First-principles data

* cubic Fr$_2$InGaCl$_6$ (Fm-3m): r²SCAN+rVV10 number of 3p electrons per chlorine atom in filled states 5.5, occupied Cl 3p band center relative to the valence band maximum -2.80 eV
* AgBiP2S6 (P-1): MS2 (remark: it relaxed far from the starting structure) cell length a 6.438 Å, b lattice parameter 7.404 Å, c lattice constant 9.849 Å, interaxial angle alpha 95.01 deg, β 89.61 deg, unit cell angle ∠(a, b) 97.00 deg [measured: a = 6.383, b = 7.144, c = 9.537 Å (single crystal, 298 K, single-crystal X-ray diffraction, on the paper's own axes)]